Calculated properties

crystal & space group & system & functional & result & observed \\
\hline
monoclinic TiV4Cr (010) & C2/m, monoclinic & film 4.1 angstroms in thickness & r2SCAN & surface energy γ 2.48 J/m² & - \\
Dy2Al3Si2 & C2/m & - & r2SCAN & interband part of Im ε(ω) at a photon energy of 0.5 eV 33; interband part of Im ε(ω) at a photon energy of 0.75 eV 32; interband part of Im ε(ω) at a photon energy of 1 eV 32; interband part of Im ε(ω) at a photon energy of 1.25 eV 30; interband part of Im ε(ω) at a photon energy of 1.5 eV 29; interband part of Im ε(ω) at a photon energy of 2 eV 28 & - \\
Na6HfF12 & P-1 & - & r2SCAN & formation enthalpy -2.93 eV atom⁻¹ & - \\
hexagonal Mn4ZnAlC2 & P-6m2, hexagonal & - & r2SCAN & ρλ figure of merit along the worst transport axis 28.0 ×10⁻¹⁶ Ω m² & - \\
trigonal La3P2S & P-3m1, trigonal & - & HSE06 & atomic volume 26.8 Å^3/atom & - \\
triclinic Mn7W(PO4)12 & P1, triclinic & - & r2SCAN & modulus of rigidity 64 GPa; E-modulus 151 GPa & - \\
orthorhombic Sc2Ni3Pd3 & Pmmm, orthorhombic & - & r2SCAN & atomic volume 14.1 Å^3/atom & - \\
α′-NaV2O5 & - & - & PBE0 & lattice parameter a 3.580 Å; b lattice parameter 11.213 Å; c-axis lattice parameter 4.993 Å & a = 11.316, b = 3.611, c = 4.797 Å (alpha' high-temperature orthorhombic, 300 K, X-ray diffraction, on the paper's own axes) \\